Measured properties

By experiment, one obtains for SnI4 (cubic, Pa-3, Z = 8) a unit cell volume of 1849 Å³.
By experiment, one obtains for SrIn2Au2 (Pnma, 20 atoms per cell, 273 K, diffraction) a unit cell volume of 482 Å³.
By experiment, one obtains for RbBF4 (Pnma, 24 atoms per cell, diffraction) a unit cell volume of 367.2 Å³.
By experiment, one obtains for Ho4FeGa12 (Im-3m, Z = 2) a unit cell volume of 615.9 Å³.
Measurements on Zr2AgPdF11 (C2/m, Z = 2, diffraction) yield a unit cell volume of 459.4 Å³.
By experiment, one obtains for RbP5Pb2O15 (Pc, 46 atoms per cell, 296 K, diffraction) a unit cell volume of 660.8 Å³.
By experiment, one obtains for Bi4Si3O12 (eulytite, I-43d, 76 atoms per cell, neutron diffraction) a unit cell volume of 1093 Å³.
By experiment, one obtains for BaTi4O9 (Pmmn, 28 atoms per cell, X-ray powder diffraction) a unit cell volume of 347.3 Å³.
By experiment, one obtains for Mg2Sr (C14, P63/mmc, Z = 4) a unit cell volume of 374.5 Å³.
By experiment, one obtains for TmAuSn (F-43m, 12 atoms per cell, powder X-ray diffraction) a unit cell volume of 287.4 Å³.
By experiment, one obtains for In (tetragonal, I4/mmm, 2 atoms per cell, 298 K) a unit cell volume of 52.28 Å³.
Measurements on Li7NbN4 (Pa-3, Z = 8, diffraction) yield a unit cell volume of 949.6 Å³.
By experiment, one obtains for Zn3Sn2Ru2 (Pnma, 28 atoms per cell, 293 K, diffraction) a unit cell volume of 469.7 Å³.
By experiment, one obtains for Ag4Bi2O5 (Pnna, 44 atoms per cell, diffraction) a unit cell volume of 713.6 Å³.
Measurements on Zr2SB (P63/mmc, Z = 2, 293 K, powder XRD) yield a unit cell volume of 130.2 Å³.
By experiment, one obtains for SrWO4 (tetragonal, I41/a, Z = 4) a unit cell volume of 349.1 Å³.
Measurements on Ca3Si2O7 (Ima2, Z = 8, diffraction) yield a unit cell volume of 1276 Å³.
By experiment, one obtains for MgO (Fm-3m, Z = 4, diffraction) a unit cell volume of 74.64 Å³.
By experiment, one obtains for BaAg2S2 (P-3m1, Z = 1, diffraction) a unit cell volume of 119.9 Å³.
Measurements on ErSi2Ru2 (I4/mmm, 10 atoms per cell, diffraction) yield a unit cell volume of 159.1 Å³.
By experiment, one obtains for V (Im-3m, 2 atoms per cell, diffraction) a unit cell volume of 27.88 Å³.
Measurements on SnPt (P63/mmc, Z = 2, diffraction) yield a unit cell volume of 79.65 Å³.
Measurements on Mg2FeH6 (Fm-3m, 36 atoms per cell, diffraction) yield a unit cell volume of 265.8 Å³.
By experiment, one obtains for FeBO3 (R-3c, hexagonal axes, Z = 6, diffraction) a unit cell volume of 268.6 Å³.
Measurements on Be3N2 (cubic D5_3, Ia-3, Z = 16) yield a unit cell volume of 541 Å³.
By experiment, one obtains for ZrCu (Pm-3m, Z = 1, experimental value quoted from Pearson's handbook) a unit cell volume of 34.71 Å³.
Measurements on YbIrSn (Fe2P type, P-62m, Z = 3) yield a unit cell volume of 181.2 Å³.
Measurements on CeBe13 (Fm-3c, Z = 8) yield a unit cell volume of 1117 Å³.
By experiment, one obtains for LiClO4 (Pnma, 24 atoms per cell, diffraction) a unit cell volume of 289.2 Å³.
Measurements on C7H9N3 (P-1, 38 atoms per cell, 294 K, diffraction) yield a unit cell volume of 308.3 Å³.
By experiment, one obtains for CaAlSiH (P3m1, 4 atoms per cell, powder) a unit cell volume of 70.43 Å³.
Measurements on Fe2VAl (L2_1, Fm-3m, Z = 4) yield a unit cell volume of 191.2 Å³.